Calculations on rhombohedral MoS₂(0001) covered by Pt₂Si(112) with r2SCAN+rVV10 yield a shortest distance across of 2.44 Å and an interface dipole of 0.42 eV.
With r²SCAN, we obtain for Li4Tm3YS8 (R-3m) a hole mass (in the ab plane) of 2.1 m_e and a hole mass (along c) of 0.46 m_e.
Calculations on Sr2In3Ge (Cm) with r²SCAN yield a mean interband ε2 from 800 to 2500 nm of 27.
With r²SCAN, we obtain for NbCsB₂O₆ (Pmn2₁, #31) an electron Frohlich coupling of 3.37, an electron polaron binding of 232 meV, an electron polaron mass of 2.2 m_e and a mean longitudinal polar phonon of 65 meV.
With BEEF-vdW, we obtain for Zn₂Au₂Cs₂Te₃Se (Cm, #8) (remark: doubtful) a mean electron effective mass of 0.31 m_e.
Calculations on Rb3CsAg2Bi2 (Pm) with GGA-PBEsol yield a density of 5.409 g/cm³, a mean distance to the nearest neighbour of 3.272 Å, a lattice constant a of 6.855 Å, a lattice constant b of 6.628 Å, a lattice constant c of 7.200 Å and a β of the conventional cell of 106.2 °.
Calculations on Mg6Zn6In (Immm) with r²SCAN yield a calculated band gap of 0.00 eV.
Calculations on beta′-CdAg with r²SCAN yield a reflectance (450 nm) of 65 %, a reflectance (550 nm) of 59 %, a reflectance (633 nm) of 57 % and a reflectance (650 nm) of 64 %.
Calculations on TaMoRuCo5 (Amm2) with HISS+SOC yield a calculated band gap of 0.00 eV.
Calculations on PbCdYb (P6̄2m, #189) with r²SCAN (remark: metallic, and in good metals electrons carry most of the heat) yield an electronic thermal conductivity by Wiedemann Franz at 300 K of 10 W/(m K), a bulk over shear modulus of 2.14, a longitudinal sound speed of 2.78 km/s, a transverse sound speed of 1.49 km/s, a mean sound speed of 1.66 km/s, a Debye temperature of 165 K and a minimum lattice thermal conductivity of 0.36 W/(m K).
With r2SCAN+rVV10, we obtain for KAsP₂S₆ (P2₁, #4) a distance to the next valence band of 0.00 eV.
With r2SCAN+rVV10, we obtain for C₁₄H₁₉NO₅ (P1, #1) a mean Bader charge (C) of 0.40 e, a mean Bader charge (H) of 0.08 e, a mean Bader charge (O) of -1.19 e and a mean Bader charge (N) of -1.20 e.
With GGA-PBEsol, we obtain for the (010) surface of FeGaGe (Fddd) (6.4 Å film) a calculated band gap of 0.00 eV.
Calculations on ScLaSi₄ (Pbam, #55) with r²SCAN yield a formation energy of -0.56 eV/atom.
Calculations on Al₅Pt₂Sr (Immm, #71) with r²SCAN yield a field gradient Vzz (Sr) of 8.03 ×10²¹ V/m², a field gradient's asymmetry (Sr) of 0.27, a quadrupole coupling size (Sr) of 59.2 MHz and a highest NQR line (Sr) of 9.82 MHz.
With r²SCAN, we obtain for Zn₄SeS₃ (R3m, #160) a bulk modulus of 75 GPa.
Calculations on NaNbSe2 (P63/mmc) (at 300 K) with r²SCAN yield a median free path (heat carriers) of 26 nm, a median speed (heat carriers) of 2.4 km/s and a median lifetime (heat carriers) of 13 ps.
Calculations on the C-B pair (C_Si–B_Si) in beta-trisilicon tetranitride with HSE yield a net spin moment (charge +1) of 2 μB, a net spin moment (charge 0) of 1 μB, a net spin moment (charge -1) of 0 μB, a net spin moment (charge -2) of 1 μB and a net spin moment (charge -3) of 0 μB.
Calculations on ZnPd₈Mg₂ (P4/mmm, #123) with r²SCAN yield a states at the Fermi level of 0.80 per eV per atom.
Calculations on Bi₂Au₂CaSr (P3̄m1, #164) with r2SCAN+rVV10 yield a shear modulus of 24.0 GPa, a Young's modulus of 62.1 GPa, a Poisson ratio of 0.30, a density of 9.35 g/cm³, a hydrostatic bulk modulus of 44.0 GPa and a universal anisotropy index of 1.3.
With r2SCAN+SOC, we obtain for PtGeSeS₂ (C2/m, #12) (remark: The undoped crystal's own electrons and holes change the coefficient by 10 μV/K or more up to 10¹⁸ per cm³ at 900 K, and the second set's often at heavier doping and lower temperature too. Those values hang on the gap, and on giving electrons and holes the same relaxation time. r2SCAN usually makes a gap too narrow. HSE06 gives these bands a gap of 1.72 eV) a undoped conductivity over relaxation time (600 K) of 7.8e-05 ×10¹⁸ per Ω m s and a undoped conductivity over relaxation time (900 K) of 0.0052 ×10¹⁸ per Ω m s.
With PET-MAD-S 1.6 (machine-learned potential), we obtain for CuW (P6₃/mmc, #194) a formation energy of 1.20 eV/atom.
With GGA-PBEsol, we obtain for ScNaSeTe (I2₁2₁2₁, #24) a lowest optical phonon at the zone centre (negative if imaginary) of 44.88 cm⁻¹, a mean electronic relative permittivity of 6.128 and a long-wavelength refractive index (mean over directions) of 2.475.
With r²SCAN, we obtain for In₄Ca₃Ge₂ (P6̄2m, #189) an electrons per atom (filled shells, Ge 4p) of 3.5 and a band centre from the Fermi level (filled shells, Ge 4p) of -2.49 eV.
With r²SCAN, we obtain for Ba3Mg3Zn8 (Immm) a resistivity times mean free path along worst axis of 35.7 ×10⁻¹⁶ Ω m².
Calculations on Al₃VC₃ (R3m, #160) with GGA-PBEsol (remark: the magnetic order is undecided) yield a largest atomic moment of 0.88 μB, a magnetisation of 0.00 T, a size of the spin polarisation at Fermi level of 0.00 % and a lead of parallel spins over the best other order of -4 meV per magnetic atom.
With HSE06+D3, we obtain for C₅N₄ (R3c, #161) (+3% (112̄0) biaxial strain) a lattice constant c of 11.93 Å, a density of 1.351 g/cm³, a mean distance to the nearest neighbour of 1.185 Å, a shortest distance from N to its first shell of neighbours of 1.148 Å, a longest distance from N to its first shell of neighbours of 1.148 Å and a strain normal to the (11-20) plane of -0.260 %. In experiments on unstrained C5N4 (R3c), a = 9.062, c = 11.625 Å.
With r²SCAN, we obtain for Zn₂RhLa₂ (C2/m, #12) (remark: metallic, and in good metals electrons carry most of the heat) a bulk over shear modulus of 3.16, a longitudinal sound speed of 3.42 km/s, a transverse sound speed of 1.61 km/s, a mean sound speed of 1.82 km/s, a Debye temperature of 186 K and a minimum lattice thermal conductivity of 0.44 W/(m K).
Calculations on Li₂WO₆Te (P2₁/c, #14) (calculated at 300 K) with r²SCAN yield a cubic forces at classical thermal displacements percent of harmonic of 15, a four phonon percent of heat carrying phonons scattering of 10 and a tunnelling percent of conductivity of 22.
Calculations on sulphotsumoite (Bi₃Te₂S) (calculated at 300 K) with r2SCAN+rVV10 yield a cubic forces at classical thermal displacements percent of harmonic of 21, a four phonon percent of heat carrying phonons scattering of 14 and a tunnelling percent of conductivity of 11.
With r²SCAN, we obtain for AgVZr (P4/nmm, #129) a net magnetic moment of 0.00 μB/atom.
With HSE, we obtain for tetragonal inverse spinel zinc orthogermanate a calculated band gap of 3.74 eV. Experimentally, Zn2GeO4 (R-3) has a band gap of 4.68 eV.